We ran HSE06 with spin–orbit coupling on electrons in YScN2 in P4/mmm and found that its Seebeck coefficient (1e+18 cm⁻³ doping, 600 K) is -541 μV/K, its Seebeck coefficient (1e+19 cm⁻³ doping, 600 K) is -344 μV/K, its Seebeck coefficient (1e+20 cm⁻³ doping, 600 K) is -161 μV/K and its Seebeck coefficient (1e+21 cm⁻³ doping, 600 K) is -47 μV/K.
We ran r²SCAN on NbIr3Al2 in P4/mmm and found that its η_Q(Nb) is 0.00, its V_zz at the Al nucleus is -0.16 ×10²¹ V/m² and its η_Q(Al) is 0.00.
We ran r²SCAN+U on Rb2CrU3O12 in R-3m and found that its site-projected magnetic moment of Cr is 1.70 μB.
When Ra2CaH2O2 in I4/mmm (start: r²SCAN) is calculated with GW (G0W0@r²SCAN), the computed E_gap is 4.81 eV.
When YAg2NaCl6 in R3 is calculated with r²SCAN+rVV10, the electron band mass is 0.45 mₑ.
We ran r²SCAN+rVV10 on TlK4Br5 in I4/m and found that its average net Bader charge per K atom is 0.84 e, its average net Bader charge per Tl atom is 0.66 e and its average net Bader charge per Br atom is -0.80 e.
We ran r²SCAN+rVV10 on Zn2CuCoMgAs3 in Pmm2 and found that its average volume per atom is 17.4 Å³/atom.
When Pb3GeO5 in P-43m is calculated with HSE, the computed direct band gap is 2.653 eV and the hole effective mass m_h* harmonically averaged over directions is 0.660 mₑ.
We ran r²SCAN+rVV10 on C2H8Co3O10S2 in P21/c and found that its magnetic transition temperature from mean-field theory (MFT) is 138 K, its Curie-Weiss temperature θ_CW is -102 K, its total magnon bandwidth W_mag is 33 meV and its spin-wave velocity v_sw (maximum) is 4.6 km/s.
When a vanadium-on-Si substitution in amorphous Si3N4 (mean over sites) is calculated with HSE (remark: this method failed its lab check in oxides; a learned potential made the glass; the carrier often lies away from the defect), the (-/2-) thermodynamic transition level above the valence band edge is 3.36 eV and the (-/2-) thermodynamic transition level below the conduction band edge is 0.84 eV.
When SnHf4S8 in R-3m is calculated with r²SCAN, the plasma frequency ω_p is 2.81 eV, the rms electron group velocity at E_F is 4.48 ×10⁵ m/s, the λ × ρ_0 is 28.9 ×10⁻¹⁶ Ω m², the smallest intraband plasma frequency is 0.51 eV, the largest intraband plasma frequency is 3.42 eV and the product of resistivity and electron mean free path along the most favourable axis is 19.5 ×10⁻¹⁶ Ω m².
We ran HSE on the V(Ga)-Se(As) complex in cubic GaAs (remark: shallow levels aren't counted) and found that its maximum stable charge is 0 e and its most negative thermodynamically stable charge state is -2 e.
When Cu2BiAgF8 in I422 is calculated with r²SCAN+U, the heat of formation is -2.01 eV per atom.
We ran r²SCAN+rVV10 with HSE06 band edges on P4_2/mnm TiO2 (100)/P4_2/mnm NiF2 (100) and found that its valence band offset E_v(TiO2) − E_v(NiF2) is 0.627 eV and its conduction band offset E_c(TiO2) − E_c(NiF2) is -1.99 eV.
We ran r²SCAN+rVV10 on Ag2CuAsSe4 in I-4 and found that its heat of formation is -0.11 eV per atom.
We ran HSE on the (2 0 -1) facet of ordered AgAlTe0.5Se1.5 in C2 (top layer Se, then Al, from the bulk band edges) and found that its valence band maximum below the vacuum level is 6.22 eV.
When NiLuGe2 in Immm is calculated with r²SCAN, the real part ε_1 of the complex permittivity for 633 nm light is 4.5 and the imaginary part of the dielectric function at 633 nm is 20.
We ran r²SCAN with HSE06's shift on amorphous Al0.59Si0.33Sr0.08O1.63 (remark: a learned potential made the glass) and found that its computed Tauc bandgap E_g is 6.169 eV and its refractive index at 633 nm is 1.621.
We ran PET-OMAD-S (machine-learned potential) on RuTiNbC in P-6m2 and found that its bulk elastic modulus is 226 GPa.
We ran vdW-DF-cx on rock-salt NiO and found that its spin moment of nickel is 1.30 μB. In experiments on it, the ordered moment is 1.77 μB (rocksalt (cubic), antiferromagnetic, for Ni).
When PaLaSi2O8 in I-4m2 is calculated with r²SCAN, the electron band mass is 19.00 mₑ.
We ran r²SCAN on the 99Ru Mössbauer parameters of SnRuMnNb in F-43m and found that its Ru Mössbauer isomer shift with respect to ruthenium metal is -0.36 mm/s, its nuclear quadrupole coupling constant of ruthenium is 0.05 mm/s, its V_zz at the Ru nucleus is 0.64 ×10²¹ V/m² and its η_Q(Ru) is 0.00.
We ran r²SCAN on Al4ThC4 in I4/m (remark: has imaginary modes) and found that its frequency of the most unstable phonon mode is -28 cm^-1.
We ran r²SCAN on Mn2CrGeC in I4/mcm and found that its shortest Mn–C distance is 1.95 Å, its shortest Cr–C distance is 2.09 Å and its shortest Mn–Ge distance is 2.50 Å.
We ran r²SCAN on Y2Ru3Al in P63/mmc and found that its absorptive part of the interband relative permittivity at 3 eV is 17 and its absorptive part of the interband relative permittivity at 5 eV is 6.9.
We ran r²SCAN+rVV10 on BaSb3 in C2/m and found that its per-axis rms displacement of Ba atoms from equilibrium at 0 K is 0.042 Å and its per-axis rms displacement of Sb atoms from equilibrium at 0 K is 0.043 Å.
When FeNa5F8 in Cmmm is calculated with r²SCAN+U, the average volume per atom is 14.0 Å³/atom.
We ran r²SCAN+U+rVV10 on C3H7CoNO7 in P2_12_12_1 and found that its Néel point is 17 K, its magnetic transition temperature from mean-field theory (MFT) is 24 K, its Curie-Weiss temperature θ_CW is -25 K, its total magnon bandwidth W_mag is 4.2 meV, its spin-wave velocity v_sw (maximum) is 2.4 km/s and its minimum magnon velocity v_min is 1.8 km/s.
When CdMgBaF6 in Imma is calculated with HSE, the computed E_gap is 6.65 eV.
We ran BEEF-vdW on Rh2GdSi2 in I4/mmm and found that its a-axis length is 4.085 Å and its lattice parameter c is 10.056 Å. Experiment gives it a = 4.042, c = 9.986 Å (ThCr2Si2-type tetragonal, powder X-ray diffraction).
We ran GGA-PBEsol on YGaCO in R-3m (-3% uniaxial strain along [1-100]) and found that its wavenumber of the lowest-lying optical phonon at the Brillouin zone centre (negative if imaginary) is 86.74 cm^-1, its average ε_∞ is 8.308 and its long-wavelength index of refraction (isotropic average) is 2.882.
When Al2EuAs2O7 in R32 is calculated with HSE, the computed direct band gap is 2.94 eV.